{"formula": "Fe3O4 (Fd-3m, Z = 8, 298 K, diffraction)", "source": "measured", "unit-cell volume": "593.7 Å³, or 10.60 Å³ per atom"}
{"formula": "TeO2 (α (paratellurite), P41212, Z = 4, Guinier X-ray powder diffraction)", "source": "measured", "unit-cell volume": "176.4 Å³, or 14.70 Å³ per atom"}
{"formula": "UWC2 (Pnma, Z = 4)", "source": "measured", "unit-cell volume": "200.8 Å³, or 12.55 Å³ per atom"}
{"formula": "PrOBr (P4/nmm, Z = 2)", "source": "measured", "unit-cell volume": "124.1 Å³, or 20.68 Å³ per atom"}